First-principles data

Compound & Symmetry & Case & Method & Remark & Result & observed \\
\hline
AcVOSe2 & C2/m & - & DFT-r2SCAN & - & atomic volume 20.5 Å³ per atom & - \\
carbon dioxide (CO2) & #136 & 2 GPa & DFT (LDA) & without LO-TO splitting & highest phonon wavenumber at q = 0 (without LO–TO splitting) 2443 cm^-1 & CO2 (alpha-CO2 (cubic), Pa-3): highest zone-centre phonon 2344 cm⁻¹ (film, 65 K, infrared transmission spectroscopy) \\
Ti5Pd6Zn & Immm & - & DFT-r2SCAN & - & density of states at the Fermi level 0.78 per eV per atom & - \\
Sc2Pt4ZnSi3 & P-4m2 & neutral Si-on-Pt antisite (site 2 of 3), 30-atom cell & DFT-r2SCAN & - & DOS within ~0.4 eV of E_F 0.471 states/eV per atom & - \\
Ca2Ge & Pnma & - & r²SCAN+D3 & - & atomic volume 27.1 Å³ per atom & Ca2Ge (P63mc): volume 31.39 Å³/atom (diffraction) \\
Ca3Al2O6 & I4/mmm & electrons & HSE06+SOC & - & Seebeck coefficient (1e+18 cm⁻³ doping, 300 K) -429 μV/K; Seebeck coefficient (1e+19 cm⁻³ doping, 300 K) -238 μV/K; Seebeck coefficient (1e+20 cm⁻³ doping, 300 K) -96 μV/K; Seebeck coefficient (1e+21 cm⁻³ doping, 300 K) -43 μV/K & - \\
C17H17BrClNO3 & P-1 & - & r²SCAN+rVV10 & - & energy above the hull (EAH) 232 meV atom⁻¹; cohesive energy (E_coh) 4.86 eV/atom; density ρ 1.66 g/cc & - \\
diphosphorus pentoxide (P2O5) & #43 & - & r²SCAN shifted to the HSE06 gap & - & direct absorption edge (α = 1 μm⁻¹) 8.00 eV; calculated blueshift of the absorption onset from the bandgap 0.38 eV; direct absorption edge (α = 10 μm⁻¹) 9.48 eV; α at 589 nm (direct transitions only) 0.00 per μm; theoretical maximum power conversion efficiency of a 0.5 μm thick solar cell from direct absorption 0.0 % & - \\
Te2 Tm1 & #129 & - & r²SCAN+rVV10 & - & bulk elastic modulus 68 GPa & - \\
Mn3 Nd2 S12 Sb4 & #2 & - & r²SCAN and PBEsol+U & - & high-frequency relative permittivity 10.4; real part of the refractive index 3.22; refractive index anisotropy (Δn) 0.406; reflectance in the transparent region below the gap 0.277; electronic polarizability α_e 85.1 Å³ per formula unit; highest LO frequency of the IR-active modes 340 cm^-1 & - \\
Cr1 O4 V2 & #88 & - & r²SCAN+U & - & elastic shear modulus 75.6 GPa; Young modulus 195 GPa; Poisson's ratio 0.29; density ρ 4.85 g/cc; bulk modulus 143 GPa; universal anisotropy factor A_U 0.55 & - \\
Be(0001)/cubic GaN(110) stack & - & - & r²SCAN+rVV10 & this method failed a lab check: work of separation & work of separation 1.84 J/m^2 & - \\